{"compound": "HfZrCoIr", "space_group": "F-43m", "method": "r²SCAN", "bare plasma frequency ω_pl [eV]": 4.13, "rms electron group velocity at E_F [×10⁵ m/s]": 5.01, "ρ_0 × λ [×10⁻¹⁶ Ω m²]": 15.0, "spin polarization P of the electric current [%]": 33}
{"compound": "Sc2Ni2Si", "space_group": "Immm", "method": "r²SCAN", "bare plasma frequency ω_pl [eV]": 4.33, "rms electron group velocity at E_F [×10⁵ m/s]": 3.90, "ρ_0 × λ [×10⁻¹⁶ Ω m²]": 11.1, "plasma frequency along the direction where it is lowest [eV]": 2.65, "maximum plasma frequency [eV]": 5.56, "figure of merit ρλ along the optimal transport axis [×10⁻¹⁶ Ω m²]": 7.39}
{"compound": "TiTa2W3", "space_group": "P4/mmm", "method": "r²SCAN", "bare plasma frequency ω_pl [eV]": 7.19, "rms electron group velocity at E_F [×10⁵ m/s]": 5.58, "ρ_0 × λ [×10⁻¹⁶ Ω m²]": 5.79, "plasma frequency along the direction where it is lowest [eV]": 6.46, "maximum plasma frequency [eV]": 7.52, "figure of merit ρλ along the optimal transport axis [×10⁻¹⁶ Ω m²]": 5.18}
{"compound": "Ba3Pd4Ge4", "space_group": "Immm", "method": "r²SCAN", "bare plasma frequency ω_pl [eV]": 3.34, "rms electron group velocity at E_F [×10⁵ m/s]": 4.52, "ρ_0 × λ [×10⁻¹⁶ Ω m²]": 21.0, "plasma frequency along the direction where it is lowest [eV]": 2.50, "maximum plasma frequency [eV]": 4.03, "figure of merit ρλ along the optimal transport axis [×10⁻¹⁶ Ω m²]": 14.8}
{"compound": "Ca3NiP4", "space_group": "Immm", "method": "r²SCAN", "bare plasma frequency ω_pl [eV]": 1.40, "rms electron group velocity at E_F [×10⁵ m/s]": 2.62, "ρ_0 × λ [×10⁻¹⁶ Ω m²]": 72.1, "plasma frequency along the direction where it is lowest [eV]": 0.77, "maximum plasma frequency [eV]": 1.92, "figure of merit ρλ along the optimal transport axis [×10⁻¹⁶ Ω m²]": 44.8}
{"compound": "BaTe5", "space_group": "Cmmm", "method": "r²SCAN+rVV10", "bare plasma frequency ω_pl [eV]": 3.75, "rms electron group velocity at E_F [×10⁵ m/s]": 6.04, "ρ_0 × λ [×10⁻¹⁶ Ω m²]": 24.3, "plasma frequency along the direction where it is lowest [eV]": 2.44, "maximum plasma frequency [eV]": 5.04, "figure of merit ρλ along the optimal transport axis [×10⁻¹⁶ Ω m²]": 13.7}
{"compound": "Ag6ZnAl", "space_group": "P4/mmm", "method": "r²SCAN", "bare plasma frequency ω_pl [eV]": 7.98, "rms electron group velocity at E_F [×10⁵ m/s]": 12.1, "ρ_0 × λ [×10⁻¹⁶ Ω m²]": 9.55, "plasma frequency along the direction where it is lowest [eV]": 7.88, "maximum plasma frequency [eV]": 8.04, "figure of merit ρλ along the optimal transport axis [×10⁻¹⁶ Ω m²]": 9.33}
{"compound": "MgPd6Au8", "space_group": "R-3", "method": "r²SCAN", "bare plasma frequency ω_pl [eV]": 4.26, "rms electron group velocity at E_F [×10⁵ m/s]": 6.26, "ρ_0 × λ [×10⁻¹⁶ Ω m²]": 17.9, "plasma frequency along the direction where it is lowest [eV]": 3.99, "maximum plasma frequency [eV]": 4.38, "figure of merit ρλ along the optimal transport axis [×10⁻¹⁶ Ω m²]": 16.9}
{"compound": "La3FeCu", "space_group": "C2/m", "method": "r²SCAN", "bare plasma frequency ω_pl [eV]": 2.29, "rms electron group velocity at E_F [×10⁵ m/s]": 2.53, "ρ_0 × λ [×10⁻¹⁶ Ω m²]": 25.8, "plasma frequency along the direction where it is lowest [eV]": 1.92, "maximum plasma frequency [eV]": 2.59, "figure of merit ρλ along the optimal transport axis [×10⁻¹⁶ Ω m²]": 20.3}
{"compound": "SrInGe", "space_group": "C2/m", "method": "r²SCAN", "bare plasma frequency ω_pl [eV]": 2.68, "rms electron group velocity at E_F [×10⁵ m/s]": 6.38, "ρ_0 × λ [×10⁻¹⁶ Ω m²]": 47.9, "plasma frequency along the direction where it is lowest [eV]": 1.89, "maximum plasma frequency [eV]": 3.74, "figure of merit ρλ along the optimal transport axis [×10⁻¹⁶ Ω m²]": 28.2}
{"compound": "Zr2CoPd", "space_group": "C2/m", "method": "r²SCAN", "bare plasma frequency ω_pl [eV]": 2.34, "rms electron group velocity at E_F [×10⁵ m/s]": 2.74, "ρ_0 × λ [×10⁻¹⁶ Ω m²]": 27.2, "plasma frequency along the direction where it is lowest [eV]": 2.05, "maximum plasma frequency [eV]": 2.68, "figure of merit ρλ along the optimal transport axis [×10⁻¹⁶ Ω m²]": 22.9}
{"compound": "BaNi2As2", "space_group": "C2/c", "method": "r²SCAN", "bare plasma frequency ω_pl [eV]": 2.80, "rms electron group velocity at E_F [×10⁵ m/s]": 2.93, "ρ_0 × λ [×10⁻¹⁶ Ω m²]": 20.0, "plasma frequency along the direction where it is lowest [eV]": 2.50, "maximum plasma frequency [eV]": 3.28, "figure of merit ρλ along the optimal transport axis [×10⁻¹⁶ Ω m²]": 14.1, "measured": "BaNi2As2 (I4/mmm): plasma energy = 4.67 eV (single crystal, in the basal plane, 300 K, reflectance)"}
{"compound": "Cu5Au2", "space_group": "C2/m", "method": "r²SCAN", "bare plasma frequency ω_pl [eV]": 7.98, "rms electron group velocity at E_F [×10⁵ m/s]": 10.8, "ρ_0 × λ [×10⁻¹⁶ Ω m²]": 8.47, "plasma frequency along the direction where it is lowest [eV]": 7.80, "maximum plasma frequency [eV]": 8.11, "figure of merit ρλ along the optimal transport axis [×10⁻¹⁶ Ω m²]": 8.10}
{"compound": "NiAuGa2Te4", "space_group": "I-4", "method": "r²SCAN+rVV10", "bare plasma frequency ω_pl [eV]": 1.27, "rms electron group velocity at E_F [×10⁵ m/s]": 2.76, "ρ_0 × λ [×10⁻¹⁶ Ω m²]": 99.1, "plasma frequency along the direction where it is lowest [eV]": 1.19, "maximum plasma frequency [eV]": 1.31, "figure of merit ρλ along the optimal transport axis [×10⁻¹⁶ Ω m²]": 96.6}
{"compound": "SrCu3Ag2", "space_group": "P6/mmm", "method": "r²SCAN", "bare plasma frequency ω_pl [eV]": 5.89, "rms electron group velocity at E_F [×10⁵ m/s]": 7.97, "ρ_0 × λ [×10⁻¹⁶ Ω m²]": 12.2, "plasma frequency along the direction where it is lowest [eV]": 4.82, "maximum plasma frequency [eV]": 7.58, "figure of merit ρλ along the optimal transport axis [×10⁻¹⁶ Ω m²]": 7.89}
{"compound": "MnZnGa", "space_group": "Cmcm", "method": "r²SCAN", "bare plasma frequency ω_pl [eV]": 4.00, "rms electron group velocity at E_F [×10⁵ m/s]": 5.43, "ρ_0 × λ [×10⁻¹⁶ Ω m²]": 18.5, "plasma frequency along the direction where it is lowest [eV]": 2.90, "maximum plasma frequency [eV]": 5.21, "figure of merit ρλ along the optimal transport axis [×10⁻¹⁶ Ω m²]": 12.1}
{"compound": "MgPd14Ga", "space_group": "P4/mmm", "method": "r²SCAN", "bare plasma frequency ω_pl [eV]": 4.46, "rms electron group velocity at E_F [×10⁵ m/s]": 3.32, "ρ_0 × λ [×10⁻¹⁶ Ω m²]": 9.72, "plasma frequency along the direction where it is lowest [eV]": 4.06, "maximum plasma frequency [eV]": 4.66, "figure of merit ρλ along the optimal transport axis [×10⁻¹⁶ Ω m²]": 9.11}
{"compound": "Sc6RhZn2", "space_group": "Immm", "method": "r²SCAN", "bare plasma frequency ω_pl [eV]": 1.61, "rms electron group velocity at E_F [×10⁵ m/s]": 1.67, "ρ_0 × λ [×10⁻¹⁶ Ω m²]": 34.7, "plasma frequency along the direction where it is lowest [eV]": 1.39, "maximum plasma frequency [eV]": 1.95, "figure of merit ρλ along the optimal transport axis [×10⁻¹⁶ Ω m²]": 26.7}
{"compound": "Sr8Cu2Au", "space_group": "C2/m", "method": "r²SCAN", "bare plasma frequency ω_pl [eV]": 2.38, "rms electron group velocity at E_F [×10⁵ m/s]": 3.72, "ρ_0 × λ [×10⁻¹⁶ Ω m²]": 35.1, "plasma frequency along the direction where it is lowest [eV]": 2.21, "maximum plasma frequency [eV]": 2.60, "figure of merit ρλ along the optimal transport axis [×10⁻¹⁶ Ω m²]": 31.4}
{"compound": "Ni2Ru", "space_group": "C2/m", "method": "r²SCAN", "bare plasma frequency ω_pl [eV]": 4.22, "rms electron group velocity at E_F [×10⁵ m/s]": 2.69, "ρ_0 × λ [×10⁻¹⁶ Ω m²]": 8.34, "plasma frequency along the direction where it is lowest [eV]": 3.72, "maximum plasma frequency [eV]": 4.63, "figure of merit ρλ along the optimal transport axis [×10⁻¹⁶ Ω m²]": 7.24}
{"compound": "NdCr4Al8", "space_group": "I4/mmm", "method": "r²SCAN", "bare plasma frequency ω_pl [eV]": 2.08, "rms electron group velocity at E_F [×10⁵ m/s]": 3.31, "ρ_0 × λ [×10⁻¹⁶ Ω m²]": 39.0, "plasma frequency along the direction where it is lowest [eV]": 1.67, "maximum plasma frequency [eV]": 2.26, "figure of merit ρλ along the optimal transport axis [×10⁻¹⁶ Ω m²]": 33.5}
{"compound": "YRhB4", "space_group": "Pbam", "method": "r²SCAN", "bare plasma frequency ω_pl [eV]": 2.76, "rms electron group velocity at E_F [×10⁵ m/s]": 3.76, "ρ_0 × λ [×10⁻¹⁶ Ω m²]": 25.8, "plasma frequency along the direction where it is lowest [eV]": 2.25, "maximum plasma frequency [eV]": 3.00, "figure of merit ρλ along the optimal transport axis [×10⁻¹⁶ Ω m²]": 21.7}
{"compound": "Sr2AgIn3Sn4", "space_group": "P-4m2", "method": "r²SCAN", "bare plasma frequency ω_pl [eV]": 4.66, "rms electron group velocity at E_F [×10⁵ m/s]": 9.21, "ρ_0 × λ [×10⁻¹⁶ Ω m²]": 22.7, "plasma frequency along the direction where it is lowest [eV]": 1.62, "maximum plasma frequency [eV]": 5.59, "figure of merit ρλ along the optimal transport axis [×10⁻¹⁶ Ω m²]": 16.2}
{"compound": "Sc2NiIrAl4", "space_group": "Amm2", "method": "r²SCAN", "bare plasma frequency ω_pl [eV]": 3.95, "rms electron group velocity at E_F [×10⁵ m/s]": 4.17, "ρ_0 × λ [×10⁻¹⁶ Ω m²]": 14.5, "plasma frequency along the direction where it is lowest [eV]": 3.20, "maximum plasma frequency [eV]": 4.74, "figure of merit ρλ along the optimal transport axis [×10⁻¹⁶ Ω m²]": 11.0}
{"compound": "MgPt7As2", "space_group": "I4/mmm", "method": "r²SCAN", "bare plasma frequency ω_pl [eV]": 5.14, "rms electron group velocity at E_F [×10⁵ m/s]": 6.57, "ρ_0 × λ [×10⁻¹⁶ Ω m²]": 13.2, "plasma frequency along the direction where it is lowest [eV]": 4.94, "maximum plasma frequency [eV]": 5.53, "figure of merit ρλ along the optimal transport axis [×10⁻¹⁶ Ω m²]": 11.6}
{"compound": "V4Mo3Ir", "space_group": "P4/mmm", "method": "r²SCAN", "bare plasma frequency ω_pl [eV]": 5.14, "rms electron group velocity at E_F [×10⁵ m/s]": 5.12, "ρ_0 × λ [×10⁻¹⁶ Ω m²]": 10.4, "plasma frequency along the direction where it is lowest [eV]": 5.06, "maximum plasma frequency [eV]": 5.30, "figure of merit ρλ along the optimal transport axis [×10⁻¹⁶ Ω m²]": 9.62}
{"compound": "CsSrRhO3", "space_group": "C2/m", "method": "r²SCAN", "bare plasma frequency ω_pl [eV]": 1.78, "rms electron group velocity at E_F [×10⁵ m/s]": 2.66, "ρ_0 × λ [×10⁻¹⁶ Ω m²]": 53.7, "plasma frequency along the direction where it is lowest [eV]": 0.04, "maximum plasma frequency [eV]": 3.09, "figure of merit ρλ along the optimal transport axis [×10⁻¹⁶ Ω m²]": 17.9}
{"compound": "Bi2PdIrO8", "space_group": "P2/m", "method": "r²SCAN", "bare plasma frequency ω_pl [eV]": 2.43, "rms electron group velocity at E_F [×10⁵ m/s]": 3.47, "ρ_0 × λ [×10⁻¹⁶ Ω m²]": 31.3, "plasma frequency along the direction where it is lowest [eV]": 1.58, "maximum plasma frequency [eV]": 3.53, "figure of merit ρλ along the optimal transport axis [×10⁻¹⁶ Ω m²]": 15.5}
{"compound": "La2Ni2Zn", "space_group": "Cmmm", "method": "r²SCAN", "bare plasma frequency ω_pl [eV]": 3.82, "rms electron group velocity at E_F [×10⁵ m/s]": 3.88, "ρ_0 × λ [×10⁻¹⁶ Ω m²]": 14.1, "plasma frequency along the direction where it is lowest [eV]": 2.90, "maximum plasma frequency [eV]": 4.22, "figure of merit ρλ along the optimal transport axis [×10⁻¹⁶ Ω m²]": 12.0}
{"compound": "rocksalt terbium monosulfide", "method": "r²SCAN", "bare plasma frequency ω_pl [eV]": 7.10, "rms electron group velocity at E_F [×10⁵ m/s]": 9.77, "ρ_0 × λ [×10⁻¹⁶ Ω m²]": 10.0}
{"compound": "Y3Cu2In9", "space_group": "Immm", "method": "r²SCAN", "bare plasma frequency ω_pl [eV]": 3.75, "rms electron group velocity at E_F [×10⁵ m/s]": 5.64, "ρ_0 × λ [×10⁻¹⁶ Ω m²]": 21.5, "plasma frequency along the direction where it is lowest [eV]": 2.90, "maximum plasma frequency [eV]": 4.20, "figure of merit ρλ along the optimal transport axis [×10⁻¹⁶ Ω m²]": 16.9}
{"compound": "CrCo5", "space_group": "Cm", "method": "r²SCAN", "bare plasma frequency ω_pl [eV]": 4.61, "rms electron group velocity at E_F [×10⁵ m/s]": 3.19, "ρ_0 × λ [×10⁻¹⁶ Ω m²]": 8.02, "plasma frequency along the direction where it is lowest [eV]": 3.80, "maximum plasma frequency [eV]": 5.07, "figure of merit ρλ along the optimal transport axis [×10⁻¹⁶ Ω m²]": 6.34}